Calculated properties

With r2SCAN+U, we obtain for CoInF6 [P-1] an isochoric heat capacity (50 K) of 33.6 J/(mol K), an isochoric heat capacity (100 K) of 84.0 J/(mol K), an isochoric heat capacity (200 K) of 142.4 J/(mol K), an isochoric heat capacity (298 K) of 168.0 J/(mol K), an isochoric heat capacity (600 K) of 190.4 J/(mol K) and an isochoric heat capacity (1000 K) of 196.0 J/(mol K).
With PET-OMAD-S (machine-learned potential), we obtain for orthorhombic Mg2 O3 Sr1 [Immm] a lowest optical phonon at the zone centre (negative if imaginary) of 95.71 cm⁻¹, a mean linear thermal expansion coefficient at 300 K of 11.17 10⁻⁶/K, a mean Grüneisen parameter at 300 K of 1.456, a heat capacity at constant pressure at 300 K of 120.36 J/(mol K) and an entropy at 298.15 K of 115.80 J/(mol K).
With r2SCAN, we obtain for trigonal C1 Nb10 Si6 [P3̄1m] an energy above hull of 0.0 meV/atom, a cohesive energy of 6.63 eV/atom, a states at Fermi level of 0.51 per eV per atom, an unenhanced Sommerfeld coefficient of 20.6 mJ/(mol K²) and a density of 7.08 g/cm³.
Calculations on cubic Co4 Cu1 Se8 [F4̄3m] with PBEsol+DMFT yield an electronic heat capacity coefficient γ of 24.89 mJ/(mol K²).
Calculations on Ti3MoN4 [Pm-3m] with r2SCAN yield an energy above hull of 95 meV/atom, a cohesive energy of 6.35 eV/atom, a states at Fermi level of 0.56 per eV per atom, an unenhanced Sommerfeld coefficient of 10.48 mJ/(mol K²) and a density of 6.37 g/cm³.
Calculations on tetragonal Co4 Ge1 Sc5 [P4/mmm] with PBEsol+DMFT yield an electronic heat capacity coefficient γ of 26.92 mJ/(mol K²).
With r2SCAN, harmonic, we obtain for B2 RuAl (element: Ru) a ratio of the lowest phonon gap's upper edge to its lower (1 if there is no gap) by r2SCAN of 1.3, a zero-point energy by r2SCAN of 44.5 meV per atom, a vibrational entropy at 298 K by r2SCAN of 49.8 J/(mol K), a mean frequency of Ru's vibrations by r2SCAN of 176 cm⁻¹, a mean force constant of Ru by r2SCAN of 211 N/m and a root-mean-square displacement of Ru along one axis at 0 K by r2SCAN of 0.0327 Å.
Calculations on GdCr2Al20 [Fd-3m] with r2SCAN yield an energy above hull of 3 meV/atom, a cohesive energy of 3.75 eV/atom, a states at Fermi level of 0.42 per eV per atom, an unenhanced Sommerfeld coefficient of 22.5 mJ/(mol K²) and a density of 3.60 g/cm³.
With PET-OMAD-S (machine-learned potential), we obtain for monoclinic Al1 N2 Sc1 [P2/m] a lowest optical phonon at the zone centre (negative if imaginary) of 165.2 cm⁻¹, a mean linear thermal expansion coefficient at 300 K of 9.029 10⁻⁶/K, a mean Grüneisen parameter at 300 K of 1.935, a heat capacity at constant pressure at 300 K of 73.64 J/(mol K) and an entropy at 298.15 K of 57.40 J/(mol K).
Calculations on orthorhombic Mo1 V2 [Fmmm] with PBEsol+DMFT yield an electronic heat capacity coefficient γ of 9.525 mJ/(mol K²).
Calculations on tetragonal Ag1 Ba2 Bi4 Rh3 [P4̄m2] with r2SCAN+rVV10 yield an energy above hull of 60 meV/atom, a cohesive energy of 4.02 eV/atom, a states at Fermi level of 0.63 per eV per atom, an unenhanced Sommerfeld coefficient of 15.0 mJ/(mol K²), a density of 9.94 g/cm³ and a formation energy with spin-orbit coupling of -0.450 eV/atom.
With PBEsol+DMFT, we obtain for Ta2VSiC4 [P3m1] an electronic heat capacity coefficient γ of 5.464 mJ/(mol K²).
With r2SCAN+rVV10, we obtain for La6GeSe2S3 [C2/m] an energy above hull of 17 meV/atom, a cohesive energy of 5.85 eV/atom, a states at Fermi level of 0.39 per eV per atom, an unenhanced Sommerfeld coefficient of 10.9 mJ/(mol K²) and a density of 5.92 g/cm³.
With PBEsol+DMFT, we obtain for orthorhombic Te4 V1 W1 [Amm2] an electronic heat capacity coefficient γ of 19.296 mJ/(mol K²).
With r2SCAN, we obtain for La4InSi3 [Pmm2] an energy above hull of 29 meV/atom, a cohesive energy of 4.76 eV/atom, a states at Fermi level of 0.54 per eV per atom, an unenhanced Sommerfeld coefficient of 10.16 mJ/(mol K²) and a density of 5.65 g/cm³.
With r2SCAN, we obtain for orthorhombic Al1 Cr1 Se3 [Pnma] a vibrational entropy (50 K) of 16.0 J/(mol K), a vibrational entropy (100 K) of 50.5 J/(mol K), a vibrational entropy (200 K) of 111.0 J/(mol K), a vibrational entropy (298 K) of 154.5 J/(mol K), a vibrational entropy (600 K) of 237.5 J/(mol K) and a vibrational entropy (1000 K) of 300.5 J/(mol K).
Calculations on tetragonal Ge1 P4 Sn1 Zn2 [I4̄] with r2SCAN yield an isochoric heat capacity (50 K) of 44.0 J/(mol K), an isochoric heat capacity (100 K) of 95.2 J/(mol K), an isochoric heat capacity (200 K) of 154.4 J/(mol K), an isochoric heat capacity (298 K) of 176.8 J/(mol K), an isochoric heat capacity (600 K) of 193.6 J/(mol K) and an isochoric heat capacity (1000 K) of 197.6 J/(mol K).
With PBEsol+DMFT, we obtain for tetragonal Co4 Ge3 Ti1 [I4/mmm] an electronic heat capacity coefficient γ of 48.232 mJ/(mol K²).
Calculations on Y3Ga8Al3 [Immm] with r2SCAN yield an energy above hull of 29 meV/atom, a cohesive energy of 3.75 eV/atom, a states at Fermi level of 0.25 per eV per atom, an unenhanced Sommerfeld coefficient of 8.3 mJ/(mol K²) and a density of 5.75 g/cm³.
Calculations on MgS [Pmmn] with PET-OMAD-S (machine-learned potential) yield a lowest optical phonon at the zone centre (negative if imaginary) of 57.12 cm⁻¹, a mean linear thermal expansion coefficient at 300 K of 3.975 10⁻⁶/K, a mean Grüneisen parameter at 300 K of 0.304, a heat capacity at constant pressure at 300 K of 44.08 J/(mol K) and an entropy at 298.15 K of 54.24 J/(mol K). In the lab, MgS (Fm-3m) shows a heat capacity of 45.6 J/(mol K) (298.15 K, evaluated compilation) and a standard entropy of 50.33 J/(mol K) (298.15 K). In the lab, MgS (cubic, Fm-3m) shows a linear thermal expansion coefficient of 14.6 10⁻⁶/K.
Calculations on monoclinic Ba1 Ce1 Mn1 N4 [P2₁/m] with r2SCAN yield an energy above hull of 93 meV/atom, a cohesive energy of 5.01 eV/atom, a states at Fermi level of 0.29 per eV per atom, an unenhanced Sommerfeld coefficient of 4.76 mJ/(mol K²) and a density of 5.68 g/cm³.
Calculations on tetragonal Fe3 Ru1 Ti4 [P4/mmm] with r2SCAN yield an energy above hull of 15 meV/atom, a cohesive energy of 5.25 eV/atom, a states at Fermi level of 0.20 per eV per atom, an unenhanced Sommerfeld coefficient of 3.84 mJ/(mol K²) and a density of 7.26 g/cm³.
Calculations on Ti4ZnBi [Cmmm] with r2SCAN yield an energy above hull of 75 meV/atom, a cohesive energy of 3.89 eV/atom, a states at Fermi level of 0.50 per eV per atom, an unenhanced Sommerfeld coefficient of 7.08 mJ/(mol K²), a density of 7.21 g/cm³ and a formation energy with spin-orbit coupling of -0.119 eV/atom.
With PBEsol+DMFT, we obtain for monoclinic Al5 Ti1 Zn2 [C2/m] (+2% biaxial strain in (010), no Poisson relaxation) an electronic heat capacity coefficient γ of 6.424 mJ/(mol K²).